F6 Ni1 Pu1 in No. 148
functional: r2SCAN+U
site moments (Ni): -1.76 μB
site moments (Pu): 3.50 μB

Ag4 P10 Sn1 in No. 160
functional: DFT-r2SCAN
interband onset: 1.17 eV
sunlight absorbed by an opaque piece: 62 %
daylight through a 10 nm film: 37 %
width of hyperbolic range: 0.00 eV
mean interband ε2 from 800 to 2500 nm: 1.5

Al3 Fe1 N4 in No. 111
functional: DFT-r2SCAN
shear modulus: 108 GPa
Young's modulus: 276 GPa

C24H24N2O2 in No. 2
functional: r2SCAN+rVV10
electrons per atom (filled shells, N 2p): 3.5
band centre from the valence band top (filled shells, N 2p): -3.57 eV

ordered CdS0.6Se0.2Te0.2 in No. 160
functional: r2SCANh
calculated band gap: 0.8 eV

Al1 Ni2 Y1 in No. 166
functional: DFT-r2SCAN
field gradient Vzz (Y): -8.00 ×10²¹ V/m²
field gradient's asymmetry (Y): 0.00
field gradient Vzz (Ni): 4.72 ×10²¹ V/m²
field gradient's asymmetry (Ni): 0.00
quadrupole coupling size (Ni): 18.5 MHz
highest NQR line (Ni): 9.25 MHz

AlP(001) contacted by Ta
functional: DFT-r2SCAN
interface energy: -0.31 J/m²

Au1 Nb8(101) in No. 139, slab thickness = 9.5 Å
functional: DFT-HSE06
work function: 3.6 eV

ordered Sr2Mg0.5Zn0.5 in No. 123
functional: DFT-r2SCAN
remark: metallic, and in good metals electrons carry most of the heat
bulk over shear modulus: 1.44
longitudinal sound speed: 3.34 km/s
transverse sound speed: 2.01 km/s
mean sound speed: 2.22 km/s
Debye temperature: 193 K
minimum lattice thermal conductivity: 0.35 W/(m K)

LaMg9Ni3 in C2/m
functional: DFT-r2SCAN
interband ε2 (0.5 eV): 130
interband ε2 (0.75 eV): 63
interband ε2 (1 eV): 34
interband ε2 (1.25 eV): 23
interband ε2 (1.5 eV): 21
interband ε2 (2 eV): 21

γ-BaAlF5
functional: the RPA on formation and cohesion (on r2SCAN's orbitals)
cohesive energy by the RPA: 5.24 eV per atom
formation energy by the RPA: -4.01 eV per atom

B4 Fe3 Sc1 in No. 63
functional: DFT-r2SCAN
field gradient Vzz (Sc): 3.49 ×10²¹ V/m²
field gradient's asymmetry (Sc): 0.19
quadrupole coupling size (Sc): 18.6 MHz
highest NQR line (Sc): 3.96 MHz

rutile-type ZnF2
functional: DFT-r2SCAN
remark: without LO-TO splitting
top optical phonon: 521 cm⁻¹
observed: highest zone-centre phonon 522 cm⁻¹ (polarized Raman scattering at room temperature)

Ag1 Sn8 Sr2 in No. 123
functional: DFT-r2SCAN
interband ε2 (0.5 eV): 127
interband ε2 (0.75 eV): 89
interband ε2 (1 eV): 82
interband ε2 (1.25 eV): 47
interband ε2 (1.5 eV): 28
interband ε2 (2 eV): 16

CoPdNi2 in P4/mmm
functional: PBEsol+DMFT
largest lasting moment of a d shell in the paramagnet: 1.427 μB
largest instantaneous moment of a d shell: 1.813 μB

Ni1 Rh1 Sn4 in No. 97
functional: DFT-r2SCAN
shear modulus: 53 GPa
Young's modulus: 136 GPa